Computed values

Q: What does r2SCAN give for LaCoGe (P4/nmm)?
A: The shear modulus is 33 GPa and the Young's modulus is 84 GPa.

Q: What does r2SCAN give for PtLi2Cl6 (Fm-3m, #225)?
A: The volume is 24 Å³ per atom.

Q: What does PBEsol give for AgLiSb2 (P4/nmm, #129) (remark: without LO-TO splitting)?
A: The highest zone-center phonon frequency is 226 cm⁻¹.

Q: What does r²SCAN+rVV10 give for BeCuS2 (P-4m2, #115)?
A: The volume is 16 Å³ per atom.

Q: What does PBE give for Sn3Ag4Se5 (C2, #5)?
A: The net magnetic moment is 0.0 μB per atom.

Task: estimate the MACE-MPA-0 (machine-learned potential) result for TaHfC2 (P4/mmm, #123).
Answer: bulk modulus 329 GPa

Q: What does vdW-DF-cx give for InGaO3 (C2/m, #12) (remark: doubtful)?
A: The hole mass (harmonic mean over directions) is 0.526 m_e.

Task: estimate the VASP (PBEsol) result for WS2 with Nb impurities at 10^20.4 cm⁻³, grown at 1000 °C under conditions corresponding to 0.85 on a scale from anion-poor (0) to anion-rich (1) (remark: an upper limit).
Answer: log10 of the compensating charge per cm³ 12

Q: What does PBEsol give for ordered Sn0.125Si0.875 (P-43m, #215)?
A: The bulk modulus is 84 GPa.

Experimentally, bulk HfO2 (monoclinic, P21/c) has a smallest direct gap of 5.61 eV (powder, 300 K, diffuse reflectance).
Task: estimate the RPBE result for a monoclinic HfO2(010) slab (P21/c, #14) (5.2 Å film).
Answer: calculated smallest direct gap 1.799 eV

Task: estimate the PET-OMat-S+D3(BJ) (machine-learned potential) result for GaIn2N3 (Immm, #71).
Answer: bulk modulus 179 GPa

Q: What does r2SCAN give for YLiSiO4 (Pna21, #33)?
A: The volume is 12 Å³ per atom.

Q: What does r2SCAN give for NaCoP (P4/nmm)?
A: The largest atomic moment is 0.58 μB, the magnetisation is 0.14 T, the size of the spin polarisation at Fermi level is 50 % and the lead of parallel spins over the best other order is 1 meV per magnetic atom.

Q: What does PET-OMat-S (machine-learned potential) give for ordered RuGe0.5Si0.5 (P4/mmm, #123)?
A: The lowest optical phonon at the zone centre (negative if imaginary) is 95.14 cm⁻¹.

Q: What does HSE06 give for ZrMgN2 (I41/amd, #141)?
A: The calculated band gap is 1.6 eV.

Q: What does PBE give for AlInScN3 (P3m1, #156)?
A: The hole mass (harmonic mean over directions) is 0.696 m_e, the shear modulus (Hill average) is 115.7 GPa, the Young's modulus (Hill average) is 289.9 GPa, the elastic constant C11 is 374.7 GPa and the elastic constant C12 is 126.2 GPa.

Task: estimate the SevenNet-0+D3(BJ) (machine-learned potential) result for an isolated sheet of 1T-HfS2 (1 layer).
Answer: cleavage energy 0.4 J/m²

Task: estimate the rev-vdW-DF2 result for an isolated sheet of ordered Sn0.5Ge0.5Se0.5Te0.5 (Pmc21, #26) (3 layers).
Answer: cleavage energy 0.5 J/m²

Q: What does HSE06 give for BaB2O4 (C2/c, #15)?
A: The calculated least direct gap is 6.53 eV.

Q: What does r2SCAN give for CaC2-I (I4/mmm, #139) (-3% uniaxial strain along [110])?
A: The calculated smallest direct gap is 2.535 eV.

Task: estimate the r2SCAN result for UCaO4 (R-3m, #166) (temperature: 300).
Answer: share of the heat-carrying phonons' scattering that is by four-phonon collisions at 300 K by the Boltzmann equation in r2SCAN 4 % and free path beyond which half of the heat is carried at 300 K by the Boltzmann equation in r2SCAN 20.2 nm

Q: What does r2SCAN give for Ga2Si2O7 (P-1)?
A: The calculated least direct gap is 4.81 eV.

Task: estimate the PBE result for IrRhMn2 (P4/mmm, #123).
Answer: density 12.60 g/cm³, energy above competing phases 5 meV/atom, cohesive energy 5.50 eV/atom and states at Fermi level 0.53 per eV per atom

Q: What does PBEsol give for NbKO2 (P63/mmc, #194)?
A: The static dielectric constant is 11.